[DFT-r2SCAN] Ti2NbSiGe5 [C2], at 8 GPa: longest distance from Ge to its first shell of neighbours = 2.848 Å, change in volume = -5.011 %
[DFT-r2SCAN] SnCoSc [Pnma, #62]: states at the Fermi level per eV per atom of its element (Sc 3d) = 0.33, states at the Fermi level per eV per atom of its element (Co 3d) = 0.40, states at the Fermi level per eV per atom of its element (Sn 5s) = 0.007, states at the Fermi level per eV per atom of its element (Sn 5p) = 0.15
[DFT-r2SCAN] BiSn4In10 [I4/m, #87]: density of states within about 0.4 eV of the Fermi level = 0.392 states/eV per atom
[r2SCAN+rVV10] ordered Sr0.5Ca0.5Se [R-3m, #166], at a temperature of 300 K: frequency below which heat is carried in 100 nm grains (50%) = 87 cm-1, frequency below which heat is carried in 100 nm grains (90%) = 136 cm-1
[r2SCAN+U+rVV10] WP5O15 [P2_1/m, #11]: energy above hull = 100 meV/atom, density = 3.32 g/cm³
[DFT-r2SCAN] La2NiSi3 [P6/mmm]: electrons per atom (filled shells, La 5d) = 2.2, band centre from the Fermi level (filled shells, La 5d) = -2.35 eV, electrons per atom (filled shells, La 4f) = 0.2, band centre from the Fermi level (filled shells, La 4f) = -1.75 eV, electrons per atom (filled shells, Ni 3d) = 8.9, band centre from the Fermi level (filled shells, Ni 3d) = -1.92 eV
[DFT-r2SCAN] PdCaPO6 [P312, #149], constrained to the BaPdPO6 lattice: elastic constant C44 = 5.42 GPa, Poisson's ratio (Hill average) = 0.291
[DFT-r2SCAN] Al2GaIr2NiZr3 [Amm2, #38]: absorption of a small sphere in water (400 to 700 nm) = 12 μm²/μm³, absorption of a small sphere in water (700 to 1350 nm) = 4.2 μm²/μm³
[DFT-HSE06] Zr2YN3 [I4/mmm, #139]: computed band gap = 0.00 eV
[r2SCAN+rVV10] NaCl-type dysprosium bismuthide (remark: 4f levels left out): computed band gap = 0.00 eV [expt.: band gap = 0 eV (metallic, no gap)]
[r2SCAN+rVV10] Al5AgSe8 [P-42m, #111], at a temperature of 600 K: median speed (heat carriers along the worst direction) = 1.5 km/s, median lifetime (heat carriers along the worst direction) = 24 ps
[PBE0] diamond cubic Si [Fd-3m]: isotropic shear modulus = 69.2 GPa, isotropic Young's modulus = 168 GPa, isotropic Poisson's ratio = 0.216, elastic constant C11 = 170 GPa, elastic constant C12 = 63.1 GPa, elastic constant C13 = 63.1 GPa [expt.: shear modulus = 66.2 GPa, Young's modulus = 179 GPa (diamond cubic, 298 K), Poisson's ratio = 0.28 (cubic), C11 = 167.5 GPa (diamond), C12 = 63.9 GPa (diamond, single crystal, pure), C13 = 67.4 GPa (single crystal, sample axes, axes 1 and 2 not cube axes, laser ultrasonics group velocity)]
[DFT-PBEsol] Bi2ZnF8(010) [C2/m, #12], 7.3 Å thin film: surface ionization energy = 7.68 eV
[HSE06 + SOC] AlN/In0.125Al0.1875Ga0.6875N heterostructure on GaN(0001): electron barrier from the first layer into the second = -1.518 eV, computed first layer's gap = 5.080 eV, computed second layer's gap = 2.942 eV
[DFT-r2SCAN] CaNiPN [P4/nmm]: mean Bader basin volume (Ca) = 12.1 Å³, mean Bader basin volume (Ni) = 11.7 Å³, mean Bader basin volume (P) = 13.2 Å³, mean Bader basin volume (N) = 16.8 Å³
[MS0] NiAs-type chromium monotelluride: volume = 23.2 Å³/atom [expt.: volume = 21.31 Å³/atom (diffraction)]